Calculated properties

| compound | space group | case | observed | theory | remark | result |
|---|---|---|---|---|---|---|
| In₉Zn₂Ba | P6/mmm | - | - | r2SCAN | - | CIE L* 92; a* 0.00; b* (CIELAB color) -1; CIELAB chroma C* 1 |
| TiHfN₂ | R-3m | - | - | r²SCAN+DMFT at 600 K, paramagnetic | - | effective mass enhancement from dynamical mean-field theory 1.18; coefficient of the T-linear electronic heat capacity per formula unit in DMFT 4.1 mJ/(mol K²); instantaneous on-site magnetic moment m_inst (DMFT) 1.436 μ_B; long-lived local magnetic moment (DMFT) 0.11 μ_B; energy gap from paramagnetic DMFT 0.0 eV |
| SiH₂Br₆ | C2/c | - | - | r²SCAN + SOC | - | VB spin splitting 0.00 meV; linear spin-splitting coefficient for holes 0.00 eV Å; spin splitting of the conduction band 0.00 meV; conduction band spin splitting parameter αc 0.00 eV Å |
| Am₄Cu₄K₂S₉ | C2/m | - | - | r2SCAN | - | net spin moment with SOC 23.39 μB per formula unit |
| Bi2SnSe4 | R-3m | - | - | HSE06+D3 | - | calculated Eg^dir 0.52 eV; D_calc 7.49 g cm⁻³; ΔE vs. competing phases 10 meV per atom |
| Ba2SrCa | Cmmm | - | - | r2SCAN | - | product of resistivity and electron mean free path along the least favourable axis 402 ×10⁻¹⁶ Ω m² |
| VRuAgO₆ | C2/c | - | - | r2SCAN | - | band gap pressure coefficient -15.3 meV/GPa; calculated change in band gap per unit volumetric strain 1.40 eV; calculated direct band gap deformation potential ∂Eg,dir/∂ln V 0.08 eV; log-log slope of magnetic moment versus volume 0.46; bulk modulus (K) 91.4 GPa |
| R-3 Mo₃Te₄(10-11)/R-3 ZnPtF₆(01-12) interface | - | - | - | r²SCAN+rVV10 with HSE06 band edges | this method failed a lab check: a barrier's change between two metals on one substrate | Ec − EF at the interface 0.71 eV; EF − Ev at the interface 3.56 eV |
| manganese(II) tungstate | P2/c | - | bulk modulus 131 GPa (single crystal, high-pressure single-crystal diffraction of Macavei and Schulz) | r²SCAN0 | - | bulk modulus 148 GPa |
| InFe₃ | Pm-3n | at the lattice parameters of Fe₃Cd | - | LDA | - | magnetization M 1.76 Bohr magnetons per atom |
| AcOH | R-3m | (10-10) surface, 7.2 Å film | - | HISS | - | calculated minimum direct band gap 3.956 eV |
| RuTaZr₂ | Imm2 | - | - | r2SCAN | - | calculated bandgap 0.00 eV |
| Al₂TiLa₅C₂ | I4/mmm | - | - | PBEsol | - | bulk modulus 69 GPa |
| P2/c ZnWO₄(010)/P2₁2₁2₁ ZnO₂H₂(101), fit 2 | - | - | - | r²SCAN+rVV10 | - | work of separation 0.892 J/m2; shortest distance across the interface 1.87 Å; interfacial dipole energy 0.741 eV |
| MgV2Se4 | P2/c | - | - | r²SCAN+rVV10 | - | volume per atom 20.5 Å³/atom |
| SnTlCsSe₂ | C2/m | - | - | r²SCAN+rVV10 | - | electron effective mass along b 0.18 m0; electron effective mass along a direction 8° from [001] 0.35 m0; effective mass of electrons at an angle of 8° to the normal of the (100) plane 1.7 m0 |
| Cd₄SeS₃ | R3m | H interstitial (Hᵢ) | - | r²SCAN+rVV10 with HSE06 band edges | further charges may be stable | charge-state transition level (1+/1-) referenced to the VBM 1.60 eV; charge-state transition level (1+/1-) under the CBM 0.11 eV |
| MnBiBa₂Te₅ | Cmc2₁ | - | - | r²SCAN+rVV10 | - | dNN(Mn–Te) 2.64 Å; dNN(Bi–Te) 2.95 Å; dNN(Ba–Te) 3.46 Å |
| Fm-3m Al(110)/Pm-3m LiTl(110) | - | - | - | r²SCAN+rVV10 | - | work of separation 1.41 J/m2; shortest distance across the interface 2.81 Å; CPD 0.646 eV |
| hafnium dioxide | - | migration of the Si_{Hf}–V_{Hf} pair, monoclinic, net charge -4 | - | RPA+ on r²SCAN's orbitals | this method missed its lab check | migration energy along the [1 -1 -1] direction 4.84 eV |
| PtSnF6 | C2/m | - | - | r²SCAN+rVV10 | - | second-order elastic constant C11 35.7 GPa; second-order elastic constant C12 29.8 GPa; second-order elastic constant C13 31.5 GPa; second-order elastic constant C22 106 GPa; second-order elastic constant C23 40.9 GPa; second-order elastic constant C33 48.4 GPa |
| Ni₄Bi₃LaO₁₂ | P1 | - | - | r²SCAN+U | - | effective mass of electrons 5.90 m0 |
| AuCsAsS₃ | C2/m | - | - | r²SCAN+rVV10 | - | average QTAIM charge of Cs 0.83 e; average QTAIM charge of Au 0.11 e; average QTAIM charge of As 0.91 e; average QTAIM charge of S -0.62 e |
| Mn₂VAs | Fm-3m | - | - | r2SCAN | - | interband contribution to ε2 at 0.5 eV 31; interband contribution to ε2 at 0.75 eV 34; interband contribution to ε2 at 1 eV 36; interband contribution to ε2 at 1.25 eV 36; interband contribution to ε2 at 1.5 eV 31; interband contribution to ε2 at 2 eV 30 |